Simulation summary

According to r2SCAN, LaGaOSe2 (Pca21) has a mean phonon frequency (La) of 125 cm-1, a mean phonon frequency (Ga) of 177 cm-1, a mean phonon frequency (O) of 343 cm-1 and a mean phonon frequency (Se) of 145 cm-1. At the r²SCAN, without spin-orbit coupling, over all directions level, Sr3Ga2O6 (I4/mmm) shows a mean electron effective mass of 0.41 m_e. At the r2SCAN level, BaAu4Zn6 (P-6m2) (remark: metallic, and in good metals electrons carry most of the heat) shows a bulk over shear modulus of 4.73, a longitudinal sound speed of 3.28 km/s, a transverse sound speed of 1.33 km/s, a mean sound speed of 1.51 km/s, a Debye temperature of 169 K and a minimum lattice thermal conductivity of 0.47 W/(m K). At the HSE06 level, the Sr3GeN3 (01-12) surface (R-3) (top layer Sr, then N, from the bulk band edges) shows a surface ionization energy of 3.18 eV. At the r²SCAN+U level, NiV2O6 (nickel metavanadate) (P-1) (at T = 600 K) shows a median free path (heat carriers) of 13 nm, a median speed (heat carriers) of 3.6 km/s and a median lifetime (heat carriers) of 3.1 ps. According to DD-RSH-CAM, Sn2TiO4 (P4_2/mbc) (-3% strain applied along the [110] axis) has a calculated smallest direct gap of 2.106 eV. When Sn2TiO4 (P42/mbc) is measured, the optical gap is 1.5 eV (roughly, the onset of the photovoltage, at an unstated temperature, by surface photovoltage spectroscopy, on a powder). According to r2SCAN, La4Ag3Au (P4/mmm) has an interband ε2 (0.5 eV) of 33, an interband ε2 (0.75 eV) of 27, an interband ε2 (1 eV) of 22, an interband ε2 (1.25 eV) of 19, an interband ε2 (1.5 eV) of 15 and an interband ε2 (2 eV) of 14. At the r2SCAN level, ScY2GaN4 (Cmmm) shows a volume of 12.9 Å³/atom.